Simulation summary

- monoclinic Y-Mg-Ir compound Y3Mg7Ir4 [C2/m]: DFT (r2SCAN) resistivity × MFP, worst axis 30.1 ×10⁻¹⁶ Ω m²
- tetragonal La-Zn-In-Al compound La2Zn4In3Al [P-4m2]: DFT (r2SCAN) electric field gradient V_zz at La 5.48 ×10²¹ V/m², η of the EFG at La 0.12, size of the La NMR quadrupolar coupling C_Q 27.3 MHz, highest-frequency La NQR line 5.85 MHz, electric field gradient V_zz at Al -2.23 ×10²¹ V/m², η of the EFG at Al 0.00
- trigonal sodium indium tungsten fluoride (NaInWF6) [P-31c]: r²SCAN+U energy above the convex hull 131 meV per atom, density 4.41 g/cm^3
- monoclinic La-Co-Rh-Ir compound La8CoRh2Ir [P2/m]: DFT (r2SCAN) 4d-projected electron count per Rh site in the occupied bands 8.3, normalized first moment of the occupied Rh 4d projected density of states about E_F -2.89 eV, 5d-projected electron count per Ir site in the occupied bands 8.0, normalized first moment of the occupied Ir 5d projected density of states about E_F -3.00 eV
- Ge(110) (Fd-3m)/AlInP2(100) (P-4m2) [zincblende (110)] stack, coincidence cell 3: r²SCAN+rVV10 work of separation 1.61 J/m^2, minimum distance across the interface 2.37 Å, interface dipole Δ 0.09 eV
- hexagonal La-Al compound La16Al13 [P-62m]: DFT (r2SCAN) E_f -0.42 eV per atom
- rhombohedral sodium yttrium uranium sulfide (NaY2US6) [R3]: r²SCAN+rVV10 μ_0M_s 0.046 T
- tetragonal osmium aluminum silicide (Os2AlSi2) [I4/mmm]: vdW-DF-cx (remark: the magnetic order is undecided) total magnetic moment per atom 0.15 Bohr magnetons per atom
- orthorhombic La-Cu-Ag compound La2Cu2Ag [Cmmm]: DFT (r2SCAN) shortest Cu–Cu bond length 2.49 Å, Cu–Ag nearest-neighbor distance 2.92 Å, La–Cu nearest-neighbor distance 3.05 Å
- rhombohedral indium iridium oxide (In3IrO6) [R-3]: hybrid DFT (HSE06) computed direct band gap 1.489 eV
- orthorhombic silver copper ruthenium oxide (AgCuRuO4) [Imma]: r²SCAN+U valence band edge splitting ΔE_v between spin channels 0.05 eV, conduction band edge splitting ΔE_c between spin channels 1.14 eV
- L10 FeNi [P4/mmm]: r²SCAN-L volume 11.2 Å³ per atom; vs measured: volume = 11.49 Å³/atom (diffraction)
- melt-quenched amorphous AlSiZrOx (Al:Si:Zr = 76:19:5): r²SCAN with HSE06's shift (remark: a learned potential made the glass) computed optical band gap (Tauc) 5.533 eV, n (λ = 633 nm) 1.684
- monoclinic lanthanum yttrium sulfide (LaY3S6) [P21/m]: DFT (r2SCAN) root-mean-square displacement of sulfur atoms along a at 298 K 0.089 Å, S rms displacement from equilibrium along b, ⟨u_b²⟩^(1/2), at 298 K 0.091 Å, S c-axis RMS displacement at 298 K 0.087 Å
- tetragonal scandium tin telluride (ScSnTe) [P4/nmm], pressurized to 1 GPa: DFT (r2SCAN) volume 24.9 Å³ per atom
- monoclinic Cu2Al2Te3Se [C2]: r²SCAN+rVV10 and r²SCAN elastic stiffness C44 37.3 GPa, elastic stiffness C55 25.2 GPa, elastic stiffness C66 38.5 GPa, elastic stiffness C15 -10.5 GPa, elastic stiffness C25 1.0 GPa, elastic stiffness C35 9.2 GPa